With GGA-PBEsol, we obtain for MoP (space group P6̄m2) (-1.5% uniaxial strain along [11-20], other dimensions held) a frequency of the lowest Γ-point optical mode (negative values denote imaginary frequencies) of 418.1 1/cm, a λ_ep of 0.265 and an electron mean free path at 300 K of 11.68 nm.
With GGA-PBEsol, we obtain for CdO (space group Fm-3m) (+1.5% biaxial strain in the (111) plane, other dimensions held) a frequency of the lowest Γ-point optical mode (negative values denote imaginary frequencies) of 224.9 1/cm.
With SevenNet-0 (machine-learned potential), we obtain for Ta₂NbCN₂ (space group P3m1) a frequency of the lowest Γ-point optical mode (negative values denote imaginary frequencies) of 75.19 1/cm.
With MACE-MPA-0 (machine-learned potential), we obtain for GaBAsSb (space group R3m) (+1.6% biaxial strain in the (0001) plane) a frequency of the lowest Γ-point optical mode (negative values denote imaginary frequencies) of 71.76 1/cm.
With PET-OMat-S (machine-learned potential), we obtain for CsCl-type TiRu (+2.4% uniaxial strain along [110]) a frequency of the lowest Γ-point optical mode (negative values denote imaginary frequencies) of 198.6 1/cm.
Calculations on fluorite-type TiH₂ (at 4 GPa) with PET-OMAD-S (machine-learned potential) yield a frequency of the lowest Γ-point optical mode (negative values denote imaginary frequencies) of 1230 1/cm.
With PET-OMAD-S (machine-learned potential), we obtain for InAl₂P₂Sb (space group I4̄m2) a frequency of the lowest Γ-point optical mode (negative values denote imaginary frequencies) of 68.29 1/cm, a mean phonon thermal conductivity κ_ph at a temperature of 300 K of 23.12 W/m-K, a lattice contribution to the thermal conductivity normal to the c axis at 300 K of 26.46 W/m-K and an isotropic average of the lattice thermal conductivity tensor at 300 K in the absence of isotopic disorder of 23.34 W/m-K.
Calculations on Lu (space group P6₃/mmc) (-2.25% uniaxial strain along [0001], other dimensions held) with GGA-PBE yield a frequency of the lowest Γ-point optical mode (negative values denote imaginary frequencies) of 72.92 1/cm.
With SevenNet-l3i5+D3(BJ) (machine-learned potential), we obtain for 1T-SnSSe (+2% biaxial strain in the (0001) plane) a frequency of the lowest Γ-point optical mode (negative values denote imaginary frequencies) of 116.2 1/cm.
Calculations on MoTiGe₂Si₂ (space group F222) with r²SCAN yield a frequency of the lowest Γ-point optical mode (negative values denote imaginary frequencies) of 137.8 1/cm.
With r²SCAN, we obtain for Mg3Sb2 (space group P-3m1) (-1% uniaxial strain along [11-20]) a frequency of the lowest Γ-point optical mode (negative values denote imaginary frequencies) of 77.13 1/cm.
With GGA-PBEsol, we obtain for rock-salt NaBr (space group Fm3̄m) (+2% uniaxial strain along [001]) a frequency of the lowest Γ-point optical mode (negative values denote imaginary frequencies) of 115.3 1/cm.
Calculations on hexagonal close-packed Ti with spline MEAM (force field) yield a frequency of the lowest Γ-point optical mode (negative values denote imaginary frequencies) of 138.6 1/cm.
With GGA-PBE, we obtain for a free-standing 2D crystal of NbSe₂ (+0.75% biaxial strain in its plane) a frequency of the lowest Γ-point optical mode (negative values denote imaginary frequencies) of 122.8 1/cm.
Calculations on Ag₃AsO₄ (space group P4̄3n) with r²SCAN yield a frequency of the lowest Γ-point optical mode (negative values denote imaginary frequencies) of -33.94 1/cm.
With PET-OMAD-S (machine-learned potential), we obtain for zircon-type LaPO₄ a frequency of the lowest Γ-point optical mode (negative values denote imaginary frequencies) of 70.02 1/cm.
With GGA-PBEsol, we obtain for wurtzite GaN (space group P6₃mc) (+1.5% biaxial strain in the (0001) plane) a frequency of the lowest Γ-point optical mode (negative values denote imaginary frequencies) of 137.7 1/cm, a mean phonon thermal conductivity κ_ph at a temperature of 300 K of 190.3 W/m-K, a lattice contribution to the thermal conductivity normal to the c axis at 300 K of 189.0 W/m-K, a c-axis lattice thermal conductivity at 300 K of 192.8 W/m-K and an isotropic average of the lattice thermal conductivity tensor at 300 K in the absence of isotopic disorder of 257.2 W/m-K. Experiment gives GaN (P63mc) a thermal conductivity of 2 W/(cm K), or 200 W/(m K) (single crystal, 1e+18 carriers per cm³, in the basal plane, 298 K, n-type, laser flash). Experiment gives unstrained GaN (P63mc) a thermal conductivity of 2 W/(cm K), or 200 W/(m K) (300 K). Experiment gives unstrained GaN (wurtzite, P63mc) a thermal conductivity of 225 W/(m K) (along c, low defect density, natural isotopes).
Calculations on 2H-LiNbS₂ (-1% uniaxial strain along [0001]) with GGA-PBEsol yield a frequency of the lowest Γ-point optical mode (negative values denote imaginary frequencies) of 64.21 1/cm, a mean phonon thermal conductivity κ_ph at a temperature of 300 K of 16.10 W/m-K, a lattice contribution to the thermal conductivity normal to the c axis at 300 K of 21.83 W/m-K, a c-axis lattice thermal conductivity at 300 K of 4.630 W/m-K and an isotropic average of the lattice thermal conductivity tensor at 300 K in the absence of isotopic disorder of 16.39 W/m-K.
Calculations on ZnO (space group F-43m) (+1.5% biaxial strain in the (001) plane) with GGA-PBEsol yield a frequency of the lowest Γ-point optical mode (negative values denote imaginary frequencies) of 366.9 1/cm, a mean phonon thermal conductivity κ_ph at a temperature of 300 K of 51.87 W/m-K, a lattice contribution to the thermal conductivity normal to the c axis at 300 K of 51.48 W/m-K and an isotropic average of the lattice thermal conductivity tensor at 300 K in the absence of isotopic disorder of 57.84 W/m-K. Experiment gives unstrained ZnO (P63mc) a thermal conductivity of 42 W/(m K) (in the basal plane, 295 K, time-domain thermoreflectance). Experiment gives unstrained ZnO (wurtzite, P63mc) a thermal conductivity of 0.54 W/(cm K), or 54 W/(m K) (300 K).
With PET-OMAD-S (machine-learned potential), we obtain for LuPdGa2 (space group Cmmm) (remark: doubtful: it relaxed to a cell whose proportions differ from the given one's by over 8%) a frequency of the lowest Γ-point optical mode (negative values denote imaginary frequencies) of 41.47 1/cm.
Calculations on AuAgMg₂ (space group P4/mmm) with MACE-MPA-0 (machine-learned potential) yield a frequency of the lowest Γ-point optical mode (negative values denote imaginary frequencies) of 49.95 1/cm.
Calculations on NiAl (space group P6̄m2) with GGA-PBE yield a frequency of the lowest Γ-point optical mode (negative values denote imaginary frequencies) of 214.6 1/cm.
With MACE-MPA-0 (machine-learned potential), we obtain for RuRhAgTi (space group F4̄3m) a frequency of the lowest Γ-point optical mode (negative values denote imaginary frequencies) of 126.4 1/cm.
Calculations on TiVC₂ (space group P4̄m2) with PET-MAD-S 1.6 (machine-learned potential) yield a frequency of the lowest Γ-point optical mode (negative values denote imaginary frequencies) of 229.2 1/cm.
With PET-OMAD-S (machine-learned potential), we obtain for Ta₃AlC (space group Pm3̄m) a frequency of the lowest Γ-point optical mode (negative values denote imaginary frequencies) of 151.5 1/cm.
With r²SCAN, we obtain for W₂Mo (space group I4/mmm) a frequency of the lowest Γ-point optical mode (negative values denote imaginary frequencies) of 149.4 1/cm, a 300 K lattice-scattering resistivity in the basal plane of 5.509 μΩ-cm, a c-axis electron-phonon resistivity at 300 K of 5.550 μΩ-cm, a λ_ep of 0.304 and an electron mean free path at 300 K of 16.15 nm.
With GGA-PBEsol, we obtain for rock-salt SrO (space group Fm-3m) (-1% biaxial strain in the (111) plane) a frequency of the lowest Γ-point optical mode (negative values denote imaginary frequencies) of 213.3 1/cm.
Calculations on w-BAs with GGA-PBEsol yield a frequency of the lowest Γ-point optical mode (negative values denote imaginary frequencies) of 130.4 1/cm, a mean phonon thermal conductivity κ_ph at a temperature of 300 K of 909.3 W/m-K, a lattice contribution to the thermal conductivity normal to the c axis at 300 K of 983.1 W/m-K, a c-axis lattice thermal conductivity at 300 K of 761.7 W/m-K and an isotropic average of the lattice thermal conductivity tensor at 300 K in the absence of isotopic disorder of 1030 W/m-K. In experiments on BAs (F-43m), the thermal conductivity is 2400 W/(m K) (295 K, nanosecond TDTR with no transducer). In experiments on BAs (zincblende, F-43m), the thermal conductivity is 1200 W/(m K) (single crystal, two-step CVT growth).
With MACE-MPA-0 (machine-learned potential), we obtain for Zr2CoAuSn2 (space group R3m) a frequency of the lowest Γ-point optical mode (negative values denote imaginary frequencies) of 84.12 1/cm.
Calculations on TiNbC2 (space group I41/amd) with r²SCAN yield a frequency of the lowest Γ-point optical mode (negative values denote imaginary frequencies) of 225.7 1/cm.
With PET-OMAD-S (machine-learned potential), we obtain for SnSi7 (space group P3m1) a frequency of the lowest Γ-point optical mode (negative values denote imaginary frequencies) of 47.24 1/cm.
Calculations on Ge₇C (space group P3m1) with GFN1-xTB (tight binding) yield a frequency of the lowest Γ-point optical mode (negative values denote imaginary frequencies) of 35.81 1/cm.